Computed values

| crystal | symmetry | case | theory | remark | average volume per atom [Å^3/atom] | experimental value |
|---|---|---|---|---|---|---|
| hexagonal CoNiSi (cobalt nickel silicide) | P63/mmc, no. 194 | - | MACE-MPA-0 (machine-learned potential) | - | 11 | - |
| tetragonal Ru4CoAu4 intermetallic | I4/mmm, no. 139 | under biaxial strain of -2.4% in the (100) plane | HISS | doubtful | 16 | - |
| cubic Hf3V3N (hafnium vanadium nitride) | Fd-3m, no. 227 | - | r2SCAN | - | 16 | - |
| hexagonal Bi3(TeO6)(BO3) | P63, no. 173 | - | r2SCAN | - | 14 | volume 13.97 Å³/atom (293 K, diffraction) |